DFT results

| formula | space group | system | observed | theory | remark | result |
|---|---|---|---|---|---|---|
| Mg2Si | Fm-3m | - | refractive index = 4 (at 550 nm, approximate value) | an independent-particle absorption spectrum (r2SCAN, shifted to G0W0's gap) | on G0W0's gap | optical anisotropy Δn (1064 nm) 0.000; index of refraction at 1064 nm 3.77 |
| Mn2OSe | No. 122 | - | - | r²SCAN | - | signed distance to the hull of all other phases (positive above) 19 meV atom⁻¹ |
| Ga2AlSb3 | I-4m2 | - | - | GGA-PBEsol | - | minimum optical phonon frequency ω_min at the Γ point (imaginary modes negative) 47.98 cm⁻¹; isotropic average of the lattice thermal conductivity tensor at 300 K 28.90 W m-1 K-1; lattice thermal conductivity perpendicular to the c axis at 300 K 31.40 W m-1 K-1; average κL at 300 K (isotopically pure) 29.57 W m-1 K-1 |
| α-magnesium antimonide | - | at 3 GPa | Mg3Sb2 (trigonal, CaAl2Si2-type, P-3m1) at ambient pressure: linear thermal expansion coefficient = 18.8 10⁻⁶/K (in the basal plane, 299 to 770 K, multi-temperature synchrotron powder XRD), linear thermal expansion coefficient = 24.2 10⁻⁶/K (along c, 299 to 770 K, multi-temperature synchrotron powder XRD) | GGA-PBEsol | doubtful | in-plane (⊥ c) coefficient of linear thermal expansion at 300 K 12.30 ×10⁻⁶ K⁻¹; CTE ∥ c at 300 K 13.47 ×10⁻⁶ K⁻¹ |